molybdenum platinum silicide MoPt$_{2}$Si$_{3}$ [No. 26], antimony replacing silicon (SbSi) (next to 1 Mo, 5 Pt and 2 Si), 1 in 12 | DFT-PBEsol | density of states within about 0.4 eV of the Fermi level: 0.237 states/eV per atom
BiSBr [No. 62] | r2SCAN, averaged at 300 K | mean hole mass: 1.85 mₑ
magnesium copper zinc arsenide Mg$_{3}$CuZn$_{2}$As$_{4}$ [No. 6] | DFT-r2SCAN | energy of formation: -0.44 eV/atom
potassium nickel arsenide K$_{2}$NiAs$_{2}$ [No. 63] | DFT-PBE | volume: 26.3 Å³/atom; vs observed: volume 26.32 Å³/atom (diffraction)
3R-Ta$_{2}$CS$_{2}$ [No. 166] | r2SCAN+rVV10 | energy of formation: -1.04 eV/atom
Sn$_{5}$ZnP$_{2}$BiAs [No. 38] | DFT-HSE06 | calculated band gap: 0.00 eV
Li3Ni4Zn4Ga5 [P-43m] | DFT-r2SCAN | net moment: 0.00 μB/atom
La$_{2}$CCl$_{2}$ [No. 164], (0001) facet | r2SCAN+D4 | surface ionization energy: 5.49 eV